First-principles data

## ZnRuPt3 in P2/m, 1 + 1 superlattice
SevenNet-0 (machine-learned potential) results
cell volume per atom: 15.1 Å³ per atom

## Ba3Y4O9 in R32, Ba 3d5/2 core level
HSE06 hybrid DFT results
E_B measured from E_VBM: 773.61 eV

## ordered Mg0.5Hg0.5Se0.5S0.5 in P3m1
r2SCAN+rVV10 results
κ_lat along the a axis at 300 K from the phonon Boltzmann equation in r2SCAN: 2.38 W/(m K)
BTE-calculated b-direction phonon thermal conductivity κ_ph at 300 K in r2SCAN: 2.38 W/(m K)
lattice contribution to the c-axis thermal conductivity at 300 K from Boltzmann transport theory at the r2SCAN level: 1.36 W/(m K)
mean free path above which phonons carry half of the heat at 300 K (Boltzmann transport, r²SCAN): 11.2 nm
lattice contribution to the thermal conductivity at 300 K (directional average, single isotope per element, r2SCAN + BTE): 2.07 W/(m K)
four-phonon contribution to the total scattering rate of heat-carrying phonons at 300 K (BTE, r2SCAN): 34.1 %

## L10 AuCu in P4/mmm, +2% uniaxial strain along [100], other dimensions held
DFT (PBEsol) results
calculated band-gap energy: 0.00 eV

## MnN2F4 in C2/m
HSE06 hybrid DFT results
max abs(m) in Mn atomic spheres: 2.41 Bohr magnetons

## defect chalcopyrite CdIn2Se4 in I-4
r2SCAN+rVV10 results
In–Se nearest-neighbor distance: 2.60 Å
Cd–Se nearest-neighbor distance: 2.65 Å

## pyrophyllite dehydroxylate (Al2Si4O11)
HSE06+D3 results
cell volume per atom: 13.1 Å³ per atom
experiment: volume 13.02 Å³/atom (diffraction)

## TiGeSi (11-1) in C2/c, Ge-terminated, with Si beneath
r2SCAN meta-GGA results
mean of the two principal surface stresses (tension positive): 1.9 N/m

## CrVO4-type TiPO4 in Cmcm
r2SCAN+U results
rms vibrational amplitude of titanium along a single axis at T = 0 K: 0.040 Å
rms vibrational amplitude of phosphorus along a single axis at T = 0 K: 0.038 Å
rms vibrational amplitude of oxygen along a single axis at T = 0 K: 0.054 Å

## LaScxRh1−xO3 (x = 0.25) in Pnma, random alloy
HSE06 hybrid DFT results
calculated SOC-corrected band gap: 2.41 eV
calculated bowing parameter b of the energy gap: 3.42 eV

## melt-quenched amorphous Si21.8O58.8B3.4K11.8Ca2.5Mg1.6
r2SCAN+rVV10 results
remark: a learned potential made the glass
c_v (harmonic, 100 K): 0.341 J/g·K
c_v (harmonic, 150 K): 0.479 J/g·K
c_v (harmonic, 200 K): 0.588 J/g·K
c_v (harmonic, 250 K): 0.676 J/g·K
c_v (harmonic, 300 K): 0.748 J/g·K
c_v (harmonic, 400 K): 0.856 J/g·K

## Sr4LaY3Te8 in R-3m
r2SCAN+rVV10 results
width of the hyperbolic region: 0.00 eV
average interband contribution to Im(ε) in the 800–2500 nm range: 3.2